{"formula": "Cu2MgGeSe4", "sg": "Pc, no. 7", "xc": "DFT-HSE06", "calculated energy band gap [eV]": 1.36}
{"formula": "potassium sodium palladium fluoride KNaPdF4", "sg": "Pmmm, no. 47", "xc": "r2SCAN+rVV10", "calculated energy band gap [eV]": 1.27}
{"formula": "beryllium zinc sulfide BeZnS2", "sg": "P-4m2, no. 115", "case": "-1.2% uniaxial strain along [100]", "xc": "DFT-r2SCAN", "calculated energy band gap [eV]": 3.36}
{"formula": "sodium niobium selenide Na3NbSe4", "sg": "I-43m, no. 217", "xc": "r2SCAN+rVV10", "calculated energy band gap [eV]": 1.53}
{"formula": "rutile SnO2", "case": "-1% biaxial strain in the (001) plane", "xc": "PBE0@PBE", "calculated energy band gap [eV]": 3.65, "measured": "SnO2 (P42/mnm): band gap = 3.7 eV (n-type)"}
{"formula": "lanthanum aluminum germanide LaAlGe", "sg": "P6_3/mmc, no. 194", "xc": "DFT-r2SCAN", "calculated energy band gap [eV]": 0.00, "measured": "LaAlGe (I41md): band gap = 0 eV (a metal, no gap)"}
{"formula": "zinc-blende BAs", "case": "+1.6% uniaxial strain along [001]", "xc": "DFT (LDA)", "calculated energy band gap [eV]": 0.97, "measured": "unstrained BAs (cubic (zinc blende), F-43m): band gap = 1.82 eV (single crystal, 300 K, UV-visible absorption)"}
{"formula": "platinum bromide PtBr2", "sg": "I4_1/a, no. 88", "xc": "DFT-HSE06", "calculated energy band gap [eV]": 2.43}
{"formula": "barium tantalum oxide BaTa2O6", "sg": "P4/mmm, no. 123", "xc": "DFT-HSE06", "calculated energy band gap [eV]": 3.67, "measured": "BaTa2O6 (orthorhombic): band gap = 4.1 eV"}
{"formula": "Rb2CuSb", "sg": "Cmme", "xc": "HSEsol", "calculated energy band gap [eV]": 1.62}
{"formula": "calciborite (CaB2O4)", "xc": "DD-RSH-CAM", "calculated energy band gap [eV]": 10.29}
{"formula": "SrSbS2Cl", "sg": "Pnma, no. 62", "xc": "DD-r2SCANH with spin-orbit coupling", "calculated energy band gap [eV]": 2.60}
{"formula": "BeSiN2", "sg": "Cm, no. 8", "xc": "DFT-HSE06", "calculated energy band gap [eV]": 5.50}
{"formula": "potassium silver sulfide K2Ag4S3", "sg": "P-42m, no. 111", "xc": "DFT-PBE", "calculated energy band gap [eV]": 2.02}
{"formula": "magnesium zinc phosphide MgZn2P2", "sg": "F-43m, no. 216", "xc": "HSEsol", "calculated energy band gap [eV]": 0.98}
{"formula": "Ga", "sg": "Cmce, no. 64", "case": "at 20 GPa", "xc": "DFT-PBEsol", "calculated energy band gap [eV]": 0.00, "measured": "Ga (Cmce) at ambient pressure: band gap = 0 eV (a metal, no gap)"}
{"formula": "Os", "sg": "P63/mmc", "case": "+1.6% biaxial strain in the (0001) plane, other dimensions held", "xc": "DFT-r2SCAN", "calculated energy band gap [eV]": 0.00, "measured": "unstrained Os (P63/mmc): band gap = 0 eV (a metal, no gap)"}
{"formula": "cuprite (Cu2O)", "case": "+4.5% uniaxial strain along [110]", "xc": "DFT-HSE06", "calculated energy band gap [eV]": 1.99, "measured": "unstrained Cu2O (Pn-3m): band gap = 2.2 eV (direct)"}
{"formula": "mercury cadmium chloride Hg2CdCl4", "sg": "C2/m, no. 12", "xc": "HSE06+D3", "calculated energy band gap [eV]": 3.56}
{"formula": "Li-Pr-Bi compound Li3PrBi2", "sg": "P-3m1, no. 164", "xc": "DFT-PBE", "remark": "4f levels left out", "calculated energy band gap [eV]": 0.00}
{"formula": "epsilon-Hf3N2", "case": "(11-20) face, 6.4 Å film", "xc": "DFT-PBE", "calculated energy band gap [eV]": 0.00}
{"formula": "ordered Sr0.5Ca0.5O", "sg": "P-6m2, no. 187", "case": "(11-20) face, 3.4 Å film", "xc": "DFT-PBEsol", "calculated energy band gap [eV]": 0.74}
{"formula": "rock-salt BaS", "sg": "Fm-3m", "case": "+0.5% biaxial strain in the (001) plane", "xc": "DFT-PBEsol", "calculated energy band gap [eV]": 2.02, "measured": "unstrained BaS (rock salt, Fm-3m): band gap = 3.78 eV (indirect)"}
{"formula": "chalcopyrite AgGaS2", "sg": "I-42d, no. 122", "xc": "DFT-HSE06", "calculated energy band gap [eV]": 2.23, "measured": "band gap = 2.7 eV"}
{"formula": "YGaN2", "sg": "P-4m2", "case": "+0.75% biaxial strain in the (110) plane", "xc": "HSE06@PBE", "calculated energy band gap [eV]": 1.58}
{"formula": "HgZn2Se2Te", "sg": "P3m1, no. 156", "xc": "DFT-PBEsol", "calculated energy band gap [eV]": 0.00}
{"formula": "CaPdH", "sg": "Pmma", "xc": "DFT-r2SCAN", "calculated energy band gap [eV]": 0.00}
{"formula": "cadmium chloride CdCl2", "sg": "R-3m, no. 166", "case": "at 3 GPa", "xc": "r2SCAN+D4", "calculated energy band gap [eV]": 4.06, "measured": "CdCl2 (R-3m) at ambient pressure: band gap = 6.4 eV (single crystal, near-normal-incidence reflectance)"}
{"formula": "hexagonal ZnS", "xc": "PBEsol+D3(BJ)", "calculated energy band gap [eV]": 2.28, "measured": "band gap = 3.91 eV (2H, 2 K, gap at Gamma)"}
{"formula": "MoSiC2", "sg": "R3m, no. 160", "xc": "LAK", "calculated energy band gap [eV]": 0.00}
{"formula": "Yb2ReOs3", "sg": "P63/mmc", "xc": "DFT-PBEsol", "calculated energy band gap [eV]": 0.00}
{"formula": "Cs3OCl", "sg": "P63/mmc", "xc": "DFT-HSE06", "calculated energy band gap [eV]": 3.14}